Calculated properties

HSE06 hybrid DFT gives LiCaVO$_{4}$ (space group #63) a theoretical band gap of 5.2 eV.
DFT (PBEsol) predicts that Zr3Zn (space group P4/mmm) has a theoretical band gap of 0.0 eV.
SCAN predicts that AlBNAs (space group #160) has a theoretical band gap of 0.6 eV.
DFT-LDA gives LiInSb (space group #216) a theoretical band gap of 0.0 eV.
HSE06 hybrid DFT predicts that TeOF2 (space group P21) has a theoretical band gap of 5.7 eV.
WC gives CsK$_{2}$Bi (space group #225) (cell parameters taken from CsK$_{2}$Sb) a theoretical band gap of 0.7 eV.
HSE06 hybrid DFT gives Ba2SmTaO6 (space group C2/m) (remark: 4f levels left out) a theoretical band gap of 5.1 eV.
HSE06+D3 predicts that Cu2PdI4 (space group P-1) (no spin) has a theoretical band gap of 0.8 eV.
r2SCAN meta-GGA predicts that Pb$_{2}$MgWO$_{6}$ (space group #146) has a theoretical band gap of 2.7 eV.
HSE06 hybrid DFT predicts that HfSiS (space group #129) has a theoretical band gap of 0.0 eV. In experiments on HfSiS (P4/nmm), the band gap is 0 eV (PbFCl-type tetragonal, metallic, no gap).
HSE06 hybrid DFT gives scheelite-type LuCrO$_{4}$ a theoretical band gap of 2.2 eV.
r2SCAN meta-GGA gives CuBe$_{2}$GaS$_{4}$ (space group #121) a theoretical band gap of 2.5 eV.
PBE0 gives rock-salt TlI a theoretical band gap of 3.0 eV. Measurements on TlI (Cmcm) find a band gap of 2.8 eV.
HSE06 hybrid DFT gives CsRbH2Br4 (space group C2/m) a theoretical band gap of 5.5 eV.
PBE0 gives zinc-blende GaAs (space group F-43m) (+1.5% biaxial strain in the (001) plane) a theoretical band gap of 1.8 eV. In the lab, unstrained GaAs (zincblende, F-43m) shows a band gap of 1.42 eV (300 K, spectroscopic ellipsometry).
r2SCAN+rVV10 predicts that face-centered cubic Ru has a theoretical band gap of 0.0 eV. Experimentally, Ru (hexagonal, P63/mmc) has a band gap of 0 eV (a metal, no gap).
HSE06 hybrid DFT gives NaTiO(AsO4) (space group Cmme) a theoretical band gap of 5.6 eV.
DD-r2SCANH with spin-orbit coupling predicts that wolframite-type GaTaO$_{4}$ has a theoretical band gap of 6.0 eV. Experiment gives it a band gap of 4.61 eV (powder, diffuse reflectance).
HSE06 hybrid DFT predicts that CeCl2F6 (space group I-42m) has a theoretical band gap of 1.8 eV.
r2SCAN+rVV10 predicts that Cs2SnH2Cl4 (space group C2/m) has a theoretical band gap of 4.4 eV.
DFT (PBEsol) gives TiH$_{2}$ (space group #139) (cell parameters taken from HfH$_{2}$) a theoretical band gap of 0.0 eV. In the lab, unstrained TiH2 (Fm-3m) shows a band gap of 0 eV (metallic, no gap).
DFT (PBE) predicts that tetragonal Fe$_{2}$As (+1.5% (001) biaxial strain) has a theoretical band gap of 0.0 eV. Experimentally, unstrained Fe2As (P4/nmm) has a band gap of 0 eV (metallic, no gap).
HSE06 hybrid DFT predicts that CsBi$_{2}$ClF$_{6}$ (space group #164) has a theoretical band gap of 5.9 eV.
DFT (PBEsol) gives LiMg$_{2}$Au (space group #225) a theoretical band gap of 0.0 eV.